Calculated properties

* barium iridium palladium nitride Ba2IrPdN (P4/mmm, no. 123): r2SCAN+rVV10 ε_2 at 3 eV excluding the intraband (Drude) term 8.2, ε_2 at 5 eV excluding the intraband (Drude) term 3.8
* intermetallic Ta3MnFe8 (R3m, no. 160): r2SCAN + SOC MAE per unit volume 2.35 MJ/m³, magnetocrystalline anisotropy (MCA) 0.26 meV per magnetic atom, anisotropy field 4.1 T, magnetic hardness parameter 1.18, theoretical limit of the magnetic energy product (BH)_max 420 kJ/m³, spin contribution to the magnetization 1.45 T
* intermetallic NiIr2 (P-3m1, no. 164): r²SCAN antiferromagnetic transition temperature 170 K, mean-field estimate of the ordering temperature 227 K, Curie–Weiss temperature 170 K, magnon bandwidth 286 meV
* CdTcO4I (C2/m, no. 12): r²SCAN electron effective mass for density of states calculations 5.9 mₑ, N_c at 300 K 3.6e+20 cm^-3, ΔE to next CB 0.03 eV, hole effective mass 3.2 mₑ, valence-band density-of-states effective mass 4.9 mₑ, 300 K effective density of valence-band states N_V 2.7e+20 cm^-3
* silver fluoride Ag2F3 (R-3c, no. 167), input structure in space group R-3c: HISS (remark: doubtful: the run may have ended in a false, metastable or unconverged electronic or spin state) average DOS within approximately ±0.2 eV of the Fermi level 0.298 states/eV per atom
* ytterbium niobium oxide YbNb3O6 (P6322, no. 182): r²SCAN nearest-neighbour bond length d(Nb–O) 2.10 Å, nearest-neighbour bond length d(Yb–O) 2.30 Å
* intermetallic FeNi12Ag3 (P4/mmm, no. 123): GGA-PBEsol elastic stiffness c13 165.1 GPa, elastic stiffness c33 265.0 GPa, elastic stiffness c44 116.2 GPa, highest spin magnetic moment among all atomic sites 2.787 μ_B, ν (Hill average) 0.314, isotropic aggregate V_P 5.668 km/s
* potassium sodium telluride KNaTe (Pnma, no. 62): r2SCAN+rVV10 convex hull distance ΔE_hull 0.0 meV atom⁻¹, cohesive energy 2.73 eV per atom, crystal density 3.16 g/cm^3, formation energy per atom including spin-orbit coupling -1.201 eV per atom
* Sc3B4O (P63/mmc, no. 194): r²SCAN G-modulus 184 GPa, elastic modulus (E) 419 GPa
* InGaAl2N3Sb (Pm, no. 6), same cell size and shape as InGaAl2N3As: OFR2 average DOS within approximately ±0.2 eV of the Fermi level 0.200 states/eV per atom
* Y2Nb2Ge2C (I4/mmm): r²SCAN avg. Bader charge (Y) 1.61 e, avg. Bader charge (Nb) 1.08 e, avg. Bader charge (Ge) -1.73 e, avg. Bader charge (C) -1.91 e
* hexagonal lithium peroxide: GLLB-SC theoretical energy gap 4.68 eV; vs experimental value: optical gap 3.0 eV (powder, 295 K, UV/Vis diffuse reflectance)
* aluminum chromium vanadium selenide AlCr3VSe8 (R3m, no. 160): r2SCAN + SOC MAE per unit volume 0.26 MJ/m³, magnetocrystalline anisotropy (MCA) 0.11 meV per magnetic atom, anisotropy field 1.5 T, magnetic hardness parameter 1.36, theoretical limit of the magnetic energy product (BH)_max 34 kJ/m³, spin contribution to the magnetization 0.42 T
* intermetallic Zn5Al3 (R-3m, no. 166): r²SCAN ΔH_f 0.03 eV per atom
* ordered Mg0.75Hg0.25Te (P-43m, no. 215), N replacing Te (N_Te), growth conditions giving the lowest defect formation energy: r2SCAN+rVV10 with HSE06 band edges defect formation energy ΔH_D,q (q = +3, E_F = E_V) 2.91 eV, defect formation energy ΔH_D,q (q = +2, E_F = E_V) 3.18 eV, defect formation energy ΔH_D,q (q = +1, E_F = E_V) 3.16 eV, defect formation energy ΔH_D,q (q = 0, E_F = E_V) 3.32 eV, defect formation energy ΔH_D,q (q = -1, E_F = E_V) 3.75 eV
* iron nickel silicide Fe3Ni4Si (I4/mmm, no. 139): optB86b-vdW (remark: doubtful: it includes the strain energy of another functional's geometry) ΔH_f -0.18 eV per atom